First-principles data

NaScCoH5 (P4/nmm); hybrid DFT (HSE06); theoretical direct band gap: 1.26 eV
calcium sulfate (P6222, no. 180); G0W0 from r2SCAN; G0W0-corrected r2SCAN minimum direct band gap: 9.39 eV; direct QP gap minus fundamental QP gap (G_0W_0 from r2SCAN): 0.00 eV
indium oxyfluoride (R-3m, no. 166); DFT-PBE; volume per atom: 12.2 Å³/atom; vs experimental value: InOF (Fddd): volume = 12.48 Å³/atom (diffraction)
barium gallium silicide (BaGaSi) (P-6m2, no. 187); r2SCAN+rVV10; theoretical density: 4.93 g/cc; crystal binding energy relative to isolated atoms: 3.93 eV/atom; D(E_F): 0.40 per eV per atom
potassium bismuth iron oxide (KBiFe2O5) (P2/c, no. 13); r2SCAN+U; maximum local moment m_max: 3.68 μ_B; magnetic polarization J: 0.00 T; lowest energy among non-FM spin configurations, referenced to FM: -263 meV per magnetic atom
anti-CdI2-type tantalum hemicarbide; DFT-PBEsol; ω_ln: 19.3 meV; product λ⟨ω²⟩ of EPC constant and mean square phonon frequency: 219 meV²
strontium manganese oxide (SrMn3O4) (Pmn21, no. 31); r2SCAN+U; maximum local moment m_max: 4.00 μ_B; magnetic polarization J: 0.49 T; lowest energy among non-FM spin configurations, referenced to FM: -95 meV per magnetic atom
Pt2NiAl (P4/mmm); DFT (r2SCAN); theoretical VBM–CBM gap: 0.00 eV